DFT results

Compound, Symmetry, System, Functional, Remark, Result, experiment
Sc₂Ga₂Al, Fdd2, -, r²SCAN, -, density of states at the Fermi energy 0.67 per eV per atom, -
CuPt-ordered InAlP₂, R3m, -, RS-DDH, -, calculated energy band gap 1.97 eV, "In0.5Al0.5P (zincblende random alloy, F-43m): smallest direct gap = 2.6 eV (film, low-temperature optical absorption)"
Pb₂CuCl₆, P2₁/c, -, r2SCAN + SOC, -, μ₀M_spin 0.05 T, -
FeTaMoO₆, P4₂nm, -, r2SCAN+U, -, mean Bader effective charge QB of Fe 1.54 e; mean Bader effective charge QB of Ta 3.04 e; mean Bader effective charge QB of Mo 2.70 e; mean Bader effective charge QB of O -1.21 e, -
NiV₂O₄(SeO₃)₂, P1̄, -, HSE, -, calculated energy band gap 3.22 eV, -
Ti₃NbIn₂C₂, P3m1, -, "r2SCAN+DMFT at 600 K with a fixed double counting, paramagnetic", -, DMFT bandgap Eg in the PM phase 0.0 eV; DMFT quasiparticle mass enhancement m*/mb 1.10; DMFT Sommerfeld coefficient per mole of formula units 4.7 mJ/(mol K²); max. local √⟨m_z²⟩ (DMFT) 1.69 Bohr magnetons; largest long-lived local moment along one axis in paramagnetic DMFT 0.10 Bohr magnetons, -
C6H4Ag2AsNO6, P21, -, r2SCAN+rVV10, -, valence-band density-of-states effective mass 3.5 m₀; effective DOS Nv (T = 300 K) 1.6e+20 cm^-3; splitting of the top two valence bands 0.00 eV, -
Y₂Hf₂GeSi, P4mm, with the lattice vectors of Y₂Ti₂GeSi, LDA, -, electronic density of states near the Fermi level (within about 0.2 eV) 0.868 states/eV per atom, -
NaDyS₂, R3̄m, 300 K, r²SCAN, -, upper cut-off frequency enclosing 50% of the integrated spectral thermal conductivity κ(ω) 67 cm⁻¹; upper cut-off frequency enclosing 90% of the integrated spectral thermal conductivity κ(ω) 132 cm⁻¹, -
anti-CdCl2-type Cs₂O, -, Sr-for-Cs substitution, r2SCAN+rVV10 with HSE06 band edges, -, number of unpaired spins in charge state +1 0.00; number of unpaired spins in charge state 0 1, -
orthorhombic V₂MoO₈(010)/tetragonal BaTiO₃(110) stack, -, -, r2SCAN+rVV10, -, minimum interfacial distance 1.79 angstrom, -
NbRh₅In₄, P4/mmm, -, r²SCAN, -, "colour parameter L* 77; CIELAB a* -2; b* value 4; CIE 1976 a,b chroma 4", -
LaMg₆Zn₄, P6̄m2, -, r²SCAN, -, unscreened plasma frequency 4.60 eV; √⟨v_F²⟩ 8.11 ×10⁵ m/s; ρ·λ 19.5 ×10⁻¹⁶ Ω m²; lowest plasma frequency ωp 4.03 eV; maximum plasma energy ħω_p 5.57 eV; product of resistivity and electron mean free path along the most favourable axis 13.2 ×10⁻¹⁶ Ω m², -
Ag₃VS₂Se₂, Cmm2, -, r²SCAN, doubtful, low-frequency dielectric constant 6.2, -
bcc Cr, -, "substitutional Lu impurity, 1 in every 32 substituted", r²SCAN, -, "a 2.856 angstrom; ⟨dNN⟩ (dopant site, 8-fold coordination) 2.589 angstrom; relative change in volume per atom 2.863 %", -
Cu₂ZnSiSe₂S₂, Fmm2, "(010) slab, top layer half a layer of Cu, then Se, from the bulk band edges", HSE, -, E_vac − E_VBM 6.00 eV, -
TlHg2UBr6, Fm-3m, -, r2SCAN+U, -, E above hull 180 meV/atom; crystallographic density Dx 5.23 g/cm^3, -
CuAgGa, C2/m, -, r²SCAN, -, elastic stiffness C44 49.1 GPa; elastic stiffness C55 43.7 GPa; elastic stiffness C66 41.9 GPa; elastic stiffness C15 9.9 GPa; elastic stiffness C25 3.2 GPa; elastic stiffness C35 -25.6 GPa, -
Sc₄Se₃O₄, Amm2, -, PBEsol0, "doubtful: the k-mesh, or the interpolation on it, may be too coarse", calculated energy band gap 2.15 eV, -
Tl₆SePo₂, C2/m, "(001) slab, 8.2 Å thick film", HSE12s, doubtful: this k-mesh is coarse for a metal, E_vac − E_VBM 4.25 eV, -
CsSmGeSe₄, P2₁2₁2₁, -, HSEsol, -, crystallographic density Dx 5.15 g/cm^3; energy relative to competing phases -31 meV/atom, "density = 5.134 g/cm³ (orthorhombic, X-ray density)"
amorphous As32Ge24Te44, -, -, r2SCAN+rVV10, a learned potential made the glass; this method failed its lab check; its conductivities tend to be low, AF thermal conductivity at 600 K 0.141 W m-1 K-1, -
CuSiAsTe, R3m, -, HSE06+D3, -, net magnetic moment μ 0.00 μ_B/atom, -
Li3Pu3VS8, R-3m, -, HSE, -, calculated energy band gap 0.00 eV, -